| Compound | Space group | Case | Theory | Result | lab value |
|---|---|---|---|---|---|
| dolomite (CaMg(CO$_3$)$_2$) | - | - | rVV10 | unit cell dimension a 4.846 Å; unit-cell parameter c 15.966 Å | a = 4.84, c = 15.95 Å (dolomite) |
| Sn5Ge2Si9 | P1 | - | r2SCAN | unit cell dimension a 4.065 Å; cell length b 7.154 Å; unit-cell parameter c 14.10 Å | - |
| Zn4Sn3GeN8 | P1 | - | HSE06 | unit cell dimension a 5.390 Å; cell length b 5.749 Å; unit-cell parameter c 6.670 Å; ρ 6.446 g/cm3; mean nearest-neighbor separation 1.987 Å; shortest bond length from Ge to its first coordination sphere 1.869 Å | - |
| FePtPd$_3$Ni$_3$ | P$\bar{4}$m2 | aluminum replacing nickel (Al$_{\mathrm{Ni}}$) (next to 4 Ni, 4 Pd and 4 Pt), substituted fraction x = 1/12 | PBEsol | unit cell dimension a 3.700 Å; unit-cell parameter c 7.552 Å; average bond length at the dopant site (12 nearest neighbors) 2.651 Å; volumetric strain based on volume per atom 0.591 % | - |
| FeB-type HfSi | - | - | optB88-vdW | unit cell dimension a 6.915 Å; cell length b 3.789 Å; unit-cell parameter c 5.249 Å | a = 6.889, b = 3.772, c = 5.223 Å (diffraction, on the paper's own axes) |
| LaOsAl$_4$ | Pmma | (010) in-plane biaxial strain of -1.2% | r2SCAN | unit cell dimension a 7.720 Å; cell length b 4.228 Å; unit-cell parameter c 7.014 Å; ρ 6.341 g/cm3; mean nearest-neighbor separation 2.615 Å; shortest bond length from Os to its first coordination sphere 2.376 Å | - |
| SrAl$_2$As$_2$ | R$\bar{3}$m | - | r2SCAN | unit cell dimension a 4.047 Å; unit-cell parameter c 26.23 Å | - |
| Fr2PtH2 | I4/mmm | - | HSE06 | unit cell dimension a 4.546 Å; unit-cell parameter c 13.76 Å; ρ 7.511 g/cm3; mean nearest-neighbor separation 2.290 Å; average nearest-neighbor distance around Fr (CN = 5) 3.245 Å | - |